Computed values

- Mg₂SnCdSe₄ [C2/m]: DFT-PBEsol calculated direct gap Eg,dir 1.476 eV
- BiCu3O4 [P-1]: r2SCAN+rVV10 calculated direct gap Eg^dir 0.28 eV
- CuInS2 [R3m]: DFT-r2SCAN free-carrier plasma frequency 0.61 eV, Fermi velocity vF (rms) 1.75 ×10⁵ m/s, ρ0 × λ 271 ×10⁻¹⁶ Ω m², min. plasma freq. 0.46 eV, ħω_p (max) 0.67 eV, ρλ along the most favorable axis 218 ×10⁻¹⁶ Ω m²
- V₆SiC₃ [P2₁/m]: DFT-r2SCAN calculated band gap Eg 0.00 eV
- Ag3HfF7 [Cm]: DFT-r2SCAN electronic part of the relative permittivity (εel) 2.91, index of refraction (n) 1.71, double refraction 0.037, reflectivity below the band gap 0.068, electronic polarizability volume 14.8 Å³ per formula unit, highest LO frequency of the IR-active modes 559 1/cm
- Cu₂ZnGeSe₂S₂ [Fmm2]: DFT-r2SCAN Bader volume averaged over Cu sites 14.3 Å3, Bader volume averaged over Zn sites 14.0 Å3, Bader volume averaged over Ge sites 14.9 Å3, Bader volume averaged over Se sites 27.5 Å3, Bader volume averaged over S sites 24.1 Å3
- SiO₂ [I-42d]: DFT-r2SCAN ω_max(Γ) without LO-TO splitting 1211 1/cm, strongest IR line intensity at 770–1250 cm⁻¹ normalized to the sum over the entire spectrum 28 %, IR intensity of the strongest mode between 770 and 1250 cm⁻¹ 747 km/mol per formula unit, ΣI_IR/V (770–1250 cm⁻¹) 60.68 km/mol per Å³, ν of the strongest IR band within 770–1250 cm⁻¹ 1071 1/cm; vs lab value: SiO2 (P42/mnm): highest zone-centre phonon 966.2 cm⁻¹ (Raman)
- SrSi₇N₁₀ [Pc]: DFT-r2SCAN net magnetization 0.00 μB per atom
- LaRh₂Si₂N [I4/mmm]: DFT-PBEsol electronic density of states near the Fermi level (within about 0.2 eV) 0.378 states/eV per atom
- RbKAuP [Ama2], neutral Au_K, 32-atom supercell: DFT-r2SCAN calculated largest spacing between adjacent energy levels near the Fermi level 1.197 eV, calculated E_gap (HOMO-LUMO) 1.197 eV
- C8H16N2O8S2 [P-1], at 6 GPa: HSE06+D3 calculated direct gap Eg,dir 4.320 eV
- SmPuN₂Br [P2₁/m]: DFT-r2SCAN net moment of the non-4f electrons 0.00 μB per formula unit
- Ti₂RhAl₃ [P3m1]: PET-OMat-S (machine-learned potential) isotropic shear modulus μ (Hill approximation) 17.86 GPa, Young's modulus (Voigt–Reuss–Hill average) 50.86 GPa, elastic stiffness constant C11 131.8 GPa, elastic stiffness constant C12 113.2 GPa, elastic stiffness constant C13 71.34 GPa, elastic stiffness constant C33 229.5 GPa
- YMg₅Au₂ [Immm]: DFT-r2SCAN Fermi-level DOS including spin-orbit effects 0.47 per eV per atom
- Sc₃PtGe₃ [C2/m]: PBEsol+DMFT at 600 K with a fixed double counting share of the density of states projected onto magnetic ions at the poorer gap edge in dynamical mean-field theory (0 if there is no gap or a wide band sets it) 0.00 %
- La3ZnO [Imma]: r2SCAN+rVV10, with independent particles 193 nm refractive index (RI) of the film 1.09
- rhombohedral GeTe, Alᵢ, growth conditions most conducive to defect formation: r2SCAN+rVV10 with HSE06 band edges (remark: further charges may be stable) formation energy E_f of the defect with charge +3 for a Fermi level at the top of the valence band 2.16 eV, formation energy E_f of the defect with charge +2 for a Fermi level at the top of the valence band 2.52 eV
- Ni₅AuSn₆ [R-3]: OFR2 electronic density of states near the Fermi level (within about 0.4 eV) 0.482 states/eV per atom
- NaCl-type KH, Cuᵢ: r2SCAN with HSE06 band edges transition level ε(3+/2+) measured from the VBM 0.34 eV, transition level ε(3+/2+) measured down from the CBM 4.16 eV, transition level ε(2+/+) measured from the VBM 0.56 eV, transition level ε(2+/+) measured down from the CBM 3.94 eV, transition level ε(+/-) measured from the VBM 3.82 eV, transition level ε(+/-) measured down from the CBM 0.68 eV
- SnO [Pca21]: r2SCAN+rVV10 unit cell dimension a 5.342 Å, lattice constant b 5.618 Å, unit-cell parameter c 5.068 Å, density ρ 5.882 g/cc, mean distance to the closest neighbouring atom 2.102 Å, shortest Sn–X distance (X in the first shell) 2.102 Å; vs lab value: SnO (P4/nmm): density 6.45 g/cm³ (given as specific gravity)
- In₂HfF₆ [P-3m1]: r2SCAN+rVV10 exfoliation energy normalised by in-plane area 15.0 meV/Å^2, exfoliation energy E_exf 53 meV/atom, exfoliation energy E_exf with the layer frozen at its bulk geometry 28.2 meV/Å^2, monolayer E_vac − E_VBM 6.25 eV
- YIn₄ [Imma]: DFT-r2SCAN ρλ product along the least favorable axis 22.2 ×10⁻¹⁶ Ω m²
- SrZnTeO₅ [C2/c], p-type conduction: HSE06 + spin-orbit coupling thermoelectric power (TEP) at 900 K with doping of 1e+18 per cubic centimetre 842 μV K⁻¹, thermoelectric power (TEP) at 900 K with doping of 1e+19 per cubic centimetre 643 μV K⁻¹, thermoelectric power (TEP) at 900 K with doping of 1e+20 per cubic centimetre 445 μV K⁻¹, thermoelectric power (TEP) at 900 K with doping of 1e+21 per cubic centimetre 247 μV K⁻¹
- LaPd3Au9 [C2/m]: DFT-r2SCAN average Bader charge of La 1.86 e, average Bader charge of Pd -0.03 e, average Bader charge of Au -0.20 e